Simulation summary

With SevenNet-0 (machine-learned potential), we obtain for Ni$_4$CoPd$_4$ (space group I4/mmm, No. 139) (remark: without LO-TO splitting) a maximum zone-center phonon frequency (no LO-TO splitting) of 223 1/cm.
When HfO2 (P21/c) is measured, the highest zone-centre phonon is 773 cm⁻¹ (Raman scattering). With r²SCAN, we obtain for ferroelectric orthorhombic HfO$_2$ (remark: without LO-TO splitting) a maximum zone-center phonon frequency (no LO-TO splitting) of 741 1/cm.
With r2SCAN+rVV10, we obtain for Sr(OH)Cl·4H$_2$O (space group P-1, No. 2) (remark: without LO-TO splitting) a maximum zone-center phonon frequency (no LO-TO splitting) of 3714 1/cm.
With r²SCAN, we obtain for Mg$_6$SeS$_5$ (space group C2/m, No. 12) (remark: without LO-TO splitting) a maximum zone-center phonon frequency (no LO-TO splitting) of 362 1/cm.
Calculations on HgB$_2$C$_8$N$_8$ (space group P-3m1, No. 164) (under biaxial strain of +1.5% in the (0001) plane) with r2SCAN+D3(BJ) (remark: without LO-TO splitting) yield a maximum zone-center phonon frequency (no LO-TO splitting) of 2333 1/cm.
Calculations on CuAl3As2Se2 (space group P-4m2) with PET-OMAD-S (machine-learned potential) (remark: without LO-TO splitting) yield a maximum zone-center phonon frequency (no LO-TO splitting) of 388 1/cm.
With CHGNet 0.3.0 (machine-learned potential), we obtain for PdIrBa$_2$O$_6$ (space group Fm-3m, No. 225) (remark: without LO-TO splitting) a maximum zone-center phonon frequency (no LO-TO splitting) of 506 1/cm.
With PET-OMAD-S (machine-learned potential), we obtain for ordered SnS$_{0.4}$Te$_{0.6}$ (space group R-3m, No. 166) (remark: without LO-TO splitting) a maximum zone-center phonon frequency (no LO-TO splitting) of 201 1/cm.
With r²SCAN, we obtain for Nd2SiO5 (space group P21/c) (remark: without LO-TO splitting) a maximum zone-center phonon frequency (no LO-TO splitting) of 1012 1/cm.
With GGA-PBEsol, we obtain for PdHf$_2$Si$_2$ (space group Immm, No. 71) (remark: without LO-TO splitting) a maximum zone-center phonon frequency (no LO-TO splitting) of 465 1/cm.
With r²SCAN, we obtain for NiGe (space group P6$_3$/mmc, No. 194) (remark: without LO-TO splitting) a maximum zone-center phonon frequency (no LO-TO splitting) of 321 1/cm.
With r2SCAN+rVV10, we obtain for ZnSeO$_4$ (space group I4$_1$/a, No. 88) (with the lattice vectors of ZnMoO$_4$) (remark: without LO-TO splitting) a maximum zone-center phonon frequency (no LO-TO splitting) of 783 1/cm.